Simulation summary

Task: estimate the r²SCAN+rVV10 result for trigonal Cs$_2$Dy$_2$Se$_3$S in P3m1 (remark: 4f levels left out).
Answer: E above hull 4 meV atom⁻¹ and theoretical density 5.79 g/cm3

Task: estimate the vdW-DF3-opt1 result for the cubic dizirconium carbide (001) surface (7.0 Å film).
Answer: WF 3.8 eV

Task: estimate the r2SCAN meta-GGA result for B32 NaIn.
Answer: average volume per atom 25 Å3/atom
Experiment gives it a volume of 24.63 Å³/atom (diffraction).

Q: What does r²SCAN+rVV10 with HSE06 band edges give for an orthorhombic K$_2$PtS$_2$(001)/triclinic CaGe$_2$O$_5$(10$\bar{1}$) junction?
A: The valence-band edge of the film above that of the substrate is 2.52 eV and the conduction-band edge of the film above that of the substrate is 0.25 eV.

Task: estimate the r2SCAN meta-GGA result for Sr6Si5N2 in Pmmn.
Answer: 4d-projected local density of states at the Fermi level per eV per strontium atom 0.14, 3p-projected local density of states at the Fermi level per eV per silicon atom 0.14 and 2p-projected local density of states at the Fermi level per eV per nitrogen atom 0.048

Q: What does r2SCAN meta-GGA give for tetragonal Ge$_4$Si in P4$_1$2$_1$2?
A: The calculated energy gap is 1.5 eV.
Experiment gives Ge0.8Si0.2 (alloy, Fd-3m) a band gap of 0.86 eV (single crystal).

Task: estimate the r2SCAN meta-GGA result for triclinic RbVO$_2$(IO$_3$)$_2$ in P$\bar{1}$.
Answer: nearest-neighbour bond length d(V–O) 1.63 Å, nearest-neighbour bond length d(I–O) 1.78 Å and nearest-neighbour bond length d(Rb–O) 2.96 Å

Q: What does r²SCAN with HSE06's shift give for glassy La–Zr–Lu–O–N (23.8 at.% La, 10 at.% Zr, 9.5 at.% Lu, 30 at.% O and 26.6 at.% N) (remark: a learned potential made the glass)?
A: The calculated Tauc optical gap is 2.853 eV and the refractive index (633 nm) is 2.433.

Q: What does HSE06 hybrid DFT give for Rb2AgIrCl6 in P-3m1 (remark: without LO-TO splitting)?
A: The highest phonon wavenumber at q = 0 (without LO–TO splitting) is 318 cm⁻¹.

Q: What does r²SCAN+rVV10 give for monoclinic YTaF$_8$ in P2$_1$/c?
A: The theoretical density is 5.69 g/cm3, the energy relative to competing phases is -25 meV atom⁻¹ and the cohesive energy of the solid is 5.91 eV per atom.

Q: What does r2SCAN meta-GGA give for orthorhombic Y$_2$Cu$_3$Si in Pmm2?
A: The magnetization M is 0.0 μB/atom.

Q: What does DD-RSH-CAM+SOC give for La2Br4ICl in Amm2 (at 2 GPa)?
A: The calculated energy gap is 3.8 eV.